{"formula": "K2PdCl6 (K2PtCl6 type, Fm-3m, 36 atoms per cell)", "source": "measured", "volume of the conventional unit cell [Å³]": 924}
{"formula": "NiMnSb (C1_b, F-43m, 12 atoms per cell)", "source": "measured", "volume of the conventional unit cell [Å³]": 208.4}
{"formula": "CuIr2S4 (cuproiridsite, Fd-3m, 56 atoms per cell)", "source": "measured", "volume of the conventional unit cell [Å³]": 954.8}
{"formula": "U3Sb4 (Th3P4 type, I-43d, Z = 4, x-ray diffraction)", "source": "measured", "volume of the conventional unit cell [Å³]": 756.1}
{"formula": "ZrV2 (C15, Fd-3m, Z = 8, X-ray diffraction)", "source": "measured", "volume of the conventional unit cell [Å³]": 411.8}
{"formula": "SrV2O6 (Pnma, Z = 4, diffraction)", "source": "measured", "volume of the conventional unit cell [Å³]": 449.6}
{"formula": "C18H14MnN8O4 (P-1, 45 atoms per cell, 298 K, diffraction)", "source": "measured", "volume of the conventional unit cell [Å³]": 561.9}
{"formula": "La3SiAgSe7 (P63, 24 atoms per cell, diffraction)", "source": "measured", "volume of the conventional unit cell [Å³]": 579.9}
{"formula": "GdPb3 (Pm-3m, 4 atoms per cell, X-ray powder diffraction)", "source": "measured", "volume of the conventional unit cell [Å³]": 112.4}
{"formula": "KTcO4 (scheelite, I41/a, Z = 4)", "source": "measured", "volume of the conventional unit cell [Å³]": 407.8}
{"formula": "KNbO3 (cubic, Pm-3m, 5 atoms per cell)", "source": "measured", "volume of the conventional unit cell [Å³]": 65.09}
{"formula": "CaNb2P6O21 (C2/m, Z = 4, diffraction)", "source": "measured", "volume of the conventional unit cell [Å³]": 1729}